Computed values

Q: What does HSE give for Föppl-structure lithium peroxide (uniaxial [11-20] strain of -0.5%)?
A: The calculated lowest direct bandgap is 4.217 eV.
Experimentally, unstrained LiO (P63/mmc) has an optical gap of 3.0 eV (powder, 295 K, UV/Vis diffuse reflectance).

Task: estimate the r²SCAN result for Cd<sub>2</sub>PdSr (Cmcm, no. 63).
Answer: ħω_p (intraband, unscreened) 4.59 eV, unscreened plasma energy (minimum over polarisation directions) 3.60 eV, Q<sub>LSP</sub> (−ε′/ε″) at 633 nm 0.90, absorptance averaged over the solar spectrum in the opaque limit 33 %, T<sub>vis</sub> of a 10 nm film 40 % and average interband contribution to Im(ε) in the 800–2500 nm range 35

Q: What does r²SCAN+rVV10 give for Mg(0001) on BeO(10−10) (wurtzite structure) (remark: this method failed a lab check: a work of adhesion's change between two substrates)?
A: The reversible work per unit area to separate the interface into two free surfaces is 0.400 J m-2, the work of adhesion (lesser of the work of separation and twice the metal surface energy) is 0.405 J m-2 and the Young contact angle θ<sub>Y</sub> is 113 °.

Q: What does r²SCAN give for RuMn<sub>3</sub>Nb<sub>2</sub> (C2/m, no. 12) (remark: With all its spins parallel, the crystal lies 78 meV per spin above this order in r2SCAN, which is far less than in the model. So its spins don't follow the model, and none of these values can be relied on)?
A: The T<sub>CW</sub> is -1020 K.

Task: estimate the GGA-PBEsol result for a (001) slab of Pb<sub>2</sub>O<sub>3</sub> (lead sesquioxide) (P2<sub>1</sub>/c, no. 14) (14.4 Å thick).
Answer: surface EA 4.5 eV

Task: estimate the HSE result for C incorporated on the N sublattice complexed with a B vacancy (C<sub>N</sub>–V<sub>B</sub>) in zincblende boron nitride (remark: C_N–v_B(+1) can rearrange into a lower defect; C_N–v_B can rearrange into a lower defect; shallow levels aren't counted).
Answer: most positive stable charge state 1 e

Q: What does GGA-PBEsol give for MnAu<sub>2</sub>GeSe<sub>4</sub> (I-42m, no. 121)?
A: The formation energy is -0.1 eV per atom.

Task: estimate the HSE result for VTiNaCl<sub>6</sub> (C2/c, no. 15).
Answer: maximum absolute site-projected moment within V spheres 2.49 μB and maximum absolute site-projected moment within Ti spheres 0.85 μB

Q: What does r²SCAN give for LiSrTlSn (R3m)?
A: The volume per atom is 29 Å³ per atom.

Q: What does r²SCAN+U shifted to the HSE06 gap give for CrCaKO<sub>4</sub> (P2<sub>1</sub>/m, no. 11)?
A: The calculated absorption edge offset above E<sub>g</sub> is 0.25 eV, the threshold energy for direct absorption of 10 per micrometer is 5.06 eV, the α<sub>dir</sub>(589 nm) is 0.00 per μm and the ideal solar cell efficiency for a 0.5 μm thick absorber with direct absorption only is 7.4 %.

Task: estimate the r²SCAN + spin-orbit coupling result for FePt (Pmma).
Answer: magnetic anisotropy constant K 3.46 MJ/m³, magnetocrystalline energy 0.60 meV per magnetic atom, anisotropy field 5.8 T, hardness parameter κ 1.38, theoretical maximum energy product 453 kJ/m³ and spin magnetisation 1.51 T
When FePt (P4/mmm) is measured, the saturation magnetisation is 1.382 T (bulk). When FePt (face-centered tetragonal, P4/mmm) is measured, the magnetic anisotropy constant is 7 MJ/m³.

Task: estimate the r²SCAN+U result for AlCuKF<sub>6</sub> (Pnma, no. 62).
Answer: magnitude of the Cu quadrupole coupling constant 143 MHz, position of the highest-frequency peak in the copper NQR spectrum 72.5 MHz, Al-site V<sub>zz</sub> 1.51 ×10²¹ V/m², Al-site field-gradient asymmetry parameter 0.20, magnitude of the Al quadrupole coupling constant 5.34 MHz and position of the highest-frequency peak in the aluminum NQR spectrum 1.59 MHz

Q: What does HSE06 + spin-orbit coupling give for conduction-band electrons in beta-zirconium monosilicide (Cmcm, no. 63)?
A: The peak thermoelectric power factor per relaxation time at 300 K is 3.4 ×10¹⁰ W/(m K² s), the peak thermoelectric power factor per relaxation time at 600 K is 13 ×10¹⁰ W/(m K² s) and the peak thermoelectric power factor per relaxation time at 900 K is 28 ×10¹⁰ W/(m K² s).

Q: What does r²SCAN give for Rh<sub>3</sub>Co<sub>2</sub>Ru<sub>3</sub> (Pmm2, no. 25) (under 2.5 GPa pressure)?
A: The magnetic moment per atom is 0.6 μB/atom.

Q: What does r²SCAN+rVV10 give for AlInCs<sub>2</sub>Cl<sub>6</sub> (Fm-3m, no. 225)?
A: The energy above hull (E<sub>hull</sub>) is 48 meV per atom, the cohesive energy (E<sub>coh</sub>) is 3.51 eV per atom and the calculated density is 3.45 g/cc.

Q: What does GGA-PBEsol give for AlFe<sub>4</sub>Hf (F-43m, no. 216) (parallel spin alignment)?
A: The magnetic moment per atom is 0.9 μB/atom.

Q: What does r²SCAN give for GdBaLiS<sub>3</sub> (Cmcm, no. 63)?
A: The hole mass parallel to the c-axis is 1.0 m_0, the hole eff. mass (b direction) is 1.3 m_0 and the hole effective mass along [100] is 1.5 m_0.

Task: estimate the r²SCAN result for WInYO<sub>6</sub> (P4<sub>2</sub>nm, no. 102).
Answer: B<sub>0</sub> 183 GPa

Task: estimate the r²SCAN result for Ag<sub>2</sub>Ba<sub>2</sub>F<sub>7</sub> (C2/m, no. 12).
Answer: E<sub>VBM</sub> − E<sub>VBM</sub>(opposite spin) 0.25 eV and onset of opposite-spin states above the bottom of the conduction band 3.12 eV

Task: estimate the r²SCAN+rVV10 result for PaLaK<sub>2</sub>Se<sub>4</sub> (P2/m, no. 10).
Answer: DOS at E<sub>F</sub> with SOC 0.49 per eV per atom

Q: What does r²SCAN give for GaPd<sub>2</sub>Mg<sub>2</sub>Sc (Pmc2<sub>1</sub>, no. 26)?
A: The R(450 nm) is 55 %, the R(550 nm) is 62 %, the R(633 nm) is 64 % and the R(650 nm) is 64 %.

Task: estimate the r²SCAN+rVV10 result for amorphous (Ta<sub>2</sub>O<sub>5</sub>)<sub>0.63</sub>(La<sub>2</sub>O<sub>3</sub>)<sub>0.37</sub> (remark: a learned potential made the glass; this method failed its lab check; its conductivities tend to be low).
Answer: AF thermal conductivity at 100 K 0.363 W m⁻¹ K⁻¹, AF thermal conductivity at 150 K 0.482 W m⁻¹ K⁻¹, AF thermal conductivity at 200 K 0.567 W m⁻¹ K⁻¹, AF thermal conductivity at 250 K 0.628 W m⁻¹ K⁻¹, AF thermal conductivity at 400 K 0.726 W m⁻¹ K⁻¹ and AF thermal conductivity at 500 K 0.757 W m⁻¹ K⁻¹

Task: estimate the r²SCAN+rVV10 result for BaTe (barium telluride) (P6<sub>3</sub>/mmc, no. 194).
Answer: m<sub>e</sub>* in the ab plane 0.43 m_0 and electron effective mass along the c axis 0.51 m_0

Q: What does r²SCAN with HSE06 band edges give for a Ca vacancy (V<sub>Ca</sub>) in Hf<sub>7</sub>Ca<sub>2</sub>O<sub>16</sub> (R-3, no. 148)?
A: The ZPL energy for electron capture by the -1 charge state is 4.70 eV, the relaxation energy for electron capture in charge state -1 is 1.30 eV, the mean phonon energy E<sub>ph</sub> for capture of an electron by the -1 charge state is 48 meV, the lower bound on the Huang–Rhys factor S for electron capture in charge state -1 is 27.2, the classical barrier for nonradiative electron capture in the -1 charge state is 2.21 eV and the luminescence band maximum for radiative capture of an electron by the defect with charge -1 is 3.39 eV.